Simulation summary

Calculations on C12H12BrP (C2/m) with r2SCAN+rVV10 shifted to the HSE06 gap yield a threshold energy for direct absorption of 1 per micrometer of 4.01 eV, a theoretical onset energy in excess of the band gap E_g of 0.03 eV, a threshold energy for direct absorption of 10 per micrometer of 4.44 eV, a direct absorption coefficient at 589 nm of 0.00 per μm and an ideal solar conversion efficiency of a 0.5 micron thick PV cell without phonon-assisted absorption of 0.0 %.
Calculations on Pr14C14Cl9 (Pc) with HSE06 (remark: 4f levels left out) yield a theoretical band gap of 0.00 eV.
Calculations on Lu3GaSe2 (Immm) with r²SCAN yield an occupied Ga 4p band centre relative to E_F of -1.54 eV, a 4p orbital population per Se atom (occupied states) of 4.6 and an occupied Se 4p band centre relative to E_F of -4.89 eV.
Calculations on D03 Fe3Ga (Fm-3m) with vdW-DF2 yield a Fe spin magnetic moment m_s of 2.42 Bohr magnetons. Measurements on it find an ordered moment of 2.5 μB (for Fe).
With r²SCAN, we obtain for Sr2PdSi2 (C2/m) an unscreened Drude plasma energy of 2.68 eV, a minimum unscreened ħω_p over polarizations of 1.06 eV, a lowest bulk plasmon energy of 12.56 eV, an opaque-surface solar absorptance α_sol of 51 %, a VLT (10 nm film) of 39 % and a hyperbolic spectral bandwidth Δ(ħω) of 0.38 eV.
With r2SCAN with HSE06 band edges, we obtain for a substitutional N impurity at the O site (N_O) in Mg2CdO3 (P-3m1) (Wyckoff position 2d (1/3, 2/3, 0.81)) a luminescence band width at 300 K for capture of a hole by the defect with charge -1 of 0.54 eV.
Calculations on free holes in Sr3Ga2N4 (C2/c) with r2SCAN + spin-orbit coupling yield a maximum power factor divided by relaxation time at 300 K of 7.1 ×10¹⁰ W/(m K² s), a maximum power factor divided by relaxation time at 600 K of 16 ×10¹⁰ W/(m K² s) and a maximum power factor divided by relaxation time at 900 K of 25 ×10¹⁰ W/(m K² s).
With r2SCAN with HSE06 band edges, we obtain for a substitutional B impurity at the Si site (B_Si) in HP2-SiS2 (P21/c) (site multiplicity 4, Wyckoff letter e, coordinates 0.06 0.14 0.34) (remark: further charges may be stable) a transition level ε(1-/0) measured from the VBM of 1.16 eV and a transition level ε(1-/0) measured down from the CBM of 2.70 eV.